First-principles data

r2SCAN+D3(BJ) run on InGa7Se6S2 in P3m1 finished: lowest optical phonon at the zone centre (negative if imaginary) = 12.49 cm⁻¹
HSE run on AlTa3N4 in Pm-3m, no. 221 finished: calculated band gap = 0.00 eV
r2SCAN+rVV10 run on C3H5F6FeN4O3P in P-1 finished: volume = 11.5 Å³ per atom [observed: volume = 12.55 Å³/atom (173 K, diffraction)]
r2SCAN shifted to the HSE06 gap run on CsGaF4 in P4/mmm finished: refractive index at long wavelengths = 1.49, electronic permittivity = 2.23, refractive index at 589 nm = 1.50, birefringence at long wavelengths = 0.001, birefringence at 589 nm = 0.001, Abbe number = 93
r²SCAN run on KSb3O5 in P2_1/c, no. 14 finished: electrons per atom (filled shells, O 2p) = 5.0, band centre from the valence band top (filled shells, O 2p) = -2.94 eV
r2SCAN+rVV10 run on CsNdSe2 in R-3m, no. 166 finished: density = 5.28 g/cm³, energy above competing phases = -118 meV/atom
r²SCAN run on ZrNi4Zn in F-43m, no. 216, (1 1 0) face, terminated by 2 Ni over ZrNi2Zn finished: work function = 4.28 eV
r2SCAN with spin–orbit coupling run on Al7BN8 in Cm, no. 8, positive charge carriers (holes) finished: highest power factor over relaxation time (300 K) = 11 ×10¹⁰ W/(m K² s), highest power factor over relaxation time (600 K) = 35 ×10¹⁰ W/(m K² s), highest power factor over relaxation time (900 K) = 55 ×10¹⁰ W/(m K² s)
r²SCAN run on HfWGa in Pmmn finished: bulk modulus = 182 GPa
GGA-PBEsol run on BaSrCa2O2Te2 in P3m1, +3.6% biaxial strain in the (0001) plane finished: static dielectric constant = 18.2
r2SCAN+U run on Mg2MnAsO6 in P1 finished: bulk over shear modulus = 1.78, longitudinal sound speed = 8.18 km/s, transverse sound speed = 4.64 km/s, mean sound speed = 5.16 km/s, Debye temperature = 718 K, minimum lattice thermal conductivity = 2.1 W/(m K)
LAK run on Al2O3 in Pm, no. 6, point defect V(Al)[0] (site 5 of 6), 30-site supercell finished: net spin moment of the cell = 3 μB, largest spin moment on one atom = 0.663 μB